Computed values

ZrMn2O6 (space group P-31m), on the lattice of TiMn2O6 by SevenNet-0 (machine-learned potential) (remark: without LO-TO splitting) => maximum zone-center phonon frequency (no LO-TO splitting) 731 1/cm
rock-salt lead sulfide by rVV10 (remark: without LO-TO splitting) => maximum zone-center phonon frequency (no LO-TO splitting) 62 1/cm; vs experimental value: highest zone-centre phonon 65.04 cm⁻¹ (300 K, zone-centre TO phonon)
In5BiSe4 (space group Immm) by DFT-PBEsol (remark: without LO-TO splitting) => maximum zone-center phonon frequency (no LO-TO splitting) 151 1/cm
CuSc5Te8 (space group F-43m) by r2SCAN+rVV10 (remark: without LO-TO splitting) => maximum zone-center phonon frequency (no LO-TO splitting) 257 1/cm
Sr2ZnSi (space group Amm2) by DFT-PBEsol (remark: without LO-TO splitting) => maximum zone-center phonon frequency (no LO-TO splitting) 258 1/cm
LiTiRhPb (space group F-43m) by rVV10 (remark: without LO-TO splitting) => maximum zone-center phonon frequency (no LO-TO splitting) 357 1/cm
In3SbTe2 (IST) (space group Immm), at 1.5 gigapascals by DFT-r2SCAN (remark: without LO-TO splitting) => maximum zone-center phonon frequency (no LO-TO splitting) 134 1/cm
LaRuPbSi (space group P2_1/m) by DFT-PBEsol (remark: without LO-TO splitting) => maximum zone-center phonon frequency (no LO-TO splitting) 398 1/cm
orthorhombic barium fluoride by DFT-r2SCAN (remark: without LO-TO splitting) => maximum zone-center phonon frequency (no LO-TO splitting) 337 1/cm; vs experimental value: BaF2 (fluorite, Fm-3m): highest zone-centre phonon 240.9 cm⁻¹ (single crystal, 300 K, Raman spectroscopy)
Na2WO4 (sodium tungstate) (space group I-42m) by DFT-r2SCAN (remark: without LO-TO splitting) => maximum zone-center phonon frequency (no LO-TO splitting) 939 1/cm; vs experimental value: Na2WO4 (cubic spinel, Fd-3m): highest zone-centre phonon 925 cm⁻¹ (powder, 300 K, Raman spectroscopy)
GaB3P2Sb2 (space group Amm2) by PET-OMAD-S (machine-learned potential) (remark: without LO-TO splitting) => maximum zone-center phonon frequency (no LO-TO splitting) 662 1/cm
Sc2In2AlN5 (space group R3m) by r2SCAN+D3(BJ) (remark: without LO-TO splitting) => maximum zone-center phonon frequency (no LO-TO splitting) 688 1/cm
Na2Pd3O4 (space group Immm), +2% axial strain along [001] at fixed cross-section by DFT-HSE06 (remark: without LO-TO splitting) => maximum zone-center phonon frequency (no LO-TO splitting) 610 1/cm
TiVRu2Si4 (space group P4/mmm) by DFT-HSE06 (remark: without LO-TO splitting) => maximum zone-center phonon frequency (no LO-TO splitting) 390 1/cm
Ca3V2O8 (calcium orthovanadate) (space group C2/m) by DFT-r2SCAN (remark: without LO-TO splitting) => maximum zone-center phonon frequency (no LO-TO splitting) 932 1/cm
Cd3HgS2Se2 (space group R3m), (10-10) biaxial strain, ε = +2% by DFT-PBEsol (remark: without LO-TO splitting) => maximum zone-center phonon frequency (no LO-TO splitting) 275 1/cm